DFT (r2SCAN) predicts that V₄GeC₂S in P6̄m2 has an unscreened plasma energy of the conduction electrons of 4.01 eV, a minimum unscreened plasma energy over polarizations of 3.45 eV, a lowest plasmon energy of 22.38 eV, a plasmonic quality factor −ε1/ε2 at 633 nm of 0.31, a solar absorptance of an opaque sample of 40 % and a visible light transmission (VLT) through a 10 nm film of 32 %.

r2SCAN+rVV10 predicts that Pm-3m YB6(111) on P63mc ZnO(11-20) (remark: this method failed a lab check: work of separation) has a work of separation (WoS) of 1.56 J/m^2.

revTPSS gives geikielite (MgTiO₃) an a of 5.074 Å and a c of 13.904 Å. Experimentally, it has a = 5.054, c = 13.898 Å (ilmenite, ceramic, hexagonal setting, X-ray diffraction).

r2SCAN+rVV10 with HSE06 band edges predicts that Fd-3m Ge(100) on R-3m Sr3V2O8(0001) has a valence band offset Ev(Ge) − Ev(Sr₃V₂O₈) of 3.95 eV and a conduction band offset Ec(Ge) − Ec(Sr₃V₂O₈) of -0.61 eV.

r2SCAN+U gives KU₃O₉ in Cmmm a net magnetization of 0.00 μ_B/atom.

DFT (r2SCAN) predicts that Hf3TiAl8 in R3m has an imaginary part of the interband dielectric function at 0.5 eV of 68, an imaginary part of the interband dielectric function at 0.75 eV of 46, an imaginary part of the interband dielectric function at 1 eV of 33, an imaginary part of the interband dielectric function at 1.25 eV of 32, an imaginary part of the interband dielectric function at 1.5 eV of 32 and an imaginary part of the interband dielectric function at 2 eV of 33.

hybrid DFT (HSE06) gives C₆H₆ClCuNO₃ in P1̄ a maximum absolute site-projected moment within Cu spheres of 0.78 μB.

DFT (r2SCAN) predicts that ZrPd₇Sb₂ in I4/mmm has a ΔHf of -0.57 eV atom⁻¹.

hybrid DFT (HSE06) gives Li₃V₅O₈ in R3̄m a maximum magnetic moment on an individual atom of 2.09 μB, a magnetisation μ0M of 0.16 T and an energy of the lowest non-ferromagnetic order relative to the ferromagnetic state of -125 meV per magnetic atom.

hybrid DFT (HSE06) predicts that Hf₄Mo in I4/m has a computed bandgap energy of 0.00 eV.

DFT (r2SCAN) predicts that Hf₃CoIrCuAl₃ in P6̄ has a computed band gap including spin-orbit coupling of 0.00 eV.

r2SCAN with HSE06 band edges predicts that indium on the gallium site (In_Ga) in luzonite-type In₀.₂₅Ga₀.₇₅P (growth conditions giving the lowest defect formation energy) has a formation energy (EF = Eg/2) of 0.05 eV.

DFT (r2SCAN) predicts that Zn₂GaPN₄ in I4̄ has a slope of ω(P) for the highest-energy phonon of 4.8 cm-1/GPa, a Grüneisen parameter of the highest-frequency mode of 1.09, a smallest Gruneisen parameter of phonon modes at 50 cm-1 and above of 0.54 and a B0 of 200 GPa.

DFT (r2SCAN) predicts that La₂ScHfP₄ in P2/m has a minimum Hf–P interatomic distance of 2.68 Å, a minimum Sc–P interatomic distance of 2.72 Å and a minimum La–P interatomic distance of 2.94 Å.

r2SCAN+rVV10 predicts that YGaO3 in Pnma has a ΔHf of -3.04 eV atom⁻¹.

DFT (r2SCAN) predicts that Mg₄Rh₂AgAu in R3̄m has a cell volume per atom of 15.9 Å3/atom.

hybrid DFT (HSE06) predicts that MgPo(BO₃)₂ in R3̄ has a computed bandgap energy of 5.12 eV.

DFT (r2SCAN) predicts that the Fe₅B₆ (001) surface in Cmmm (terminated by a half-occupied layer of Fe₂B₄ over Fe₃B₂) has an average surface stress (fxx + fyy)/2 (positive in tension) of 1.7 N/m.

r2SCAN+D3(BJ) gives ordered Mg₀.₂Cd₀.₈S in Imm2 a relative permittivity εr (electronic contribution, averaged over directions) of 5.058 and a zero-frequency electronic refractive index (directional average) of 2.249.

hybrid DFT (HSE06) predicts that the Ca₂TaN₃ (110) surface in Cmc2₁ (terminated by N over CaTaN, from the bulk band edges) has an E_vac − E_VBM of 4.50 eV.

HSE06 + SOC gives α-LaS₂ in P2₁/c an electrical conductivity per relaxation time σ/τ of the undoped material in its most conductive direction at 900 K of 0.0032 ×10¹⁸ per Ω m s, an undoped σ/τ along the second-best conducting axis at 900 K of 0.0026 ×10¹⁸ per Ω m s and an undoped σ/τ along the least conducting axis at 900 K of 0.00096 ×10¹⁸ per Ω m s.

r2SCAN with HSE06 band edges predicts that substitutional vanadium on the scandium site in ScTaO₄ in Pnc2 (remark: further charges may be stable) has a zero-phonon line for hole capture in charge state 0 of 2.88 eV, a lattice relaxation energy for hole capture by the 0 charge state of 0.85 eV, a mean energy of the phonons coupled to hole capture by a centre of charge 0 of 76 meV, a lower bound on the Huang–Rhys factor S for hole capture in charge state 0 of 11.3, a ΔEb (classical, nonradiative hole capture, q = 0) of 1.21 eV and an Eem (radiative h⁺ capture, initial charge 0) of 2.03 eV.

r2SCAN with HSE06 band edges gives substitutional silicon on the nitrogen site (Si_N) in MgB₉N in R3̄m (remark: further charges may be stable) a luminescence band width at room temperature for capture of a hole by the defect with charge -1 of 0.46 eV.

r2SCAN+rVV10 gives melt-quenched amorphous Nb–Ba–Si–O (17.7 at.% Nb, 9 at.% Ba, 6.7 at.% Si and 66.6 at.% O) (remark: a learned potential made the glass) a minimum thermal conductivity κ_min at room temperature from the Cahill model of 0.73 W/m·K, a high-temperature limit of the Cahill-Pohl minimum thermal conductivity of 0.78 W/m·K, a longitudinal speed of sound of 4.28 km s⁻¹ and a shear wave velocity of 2.23 km s⁻¹.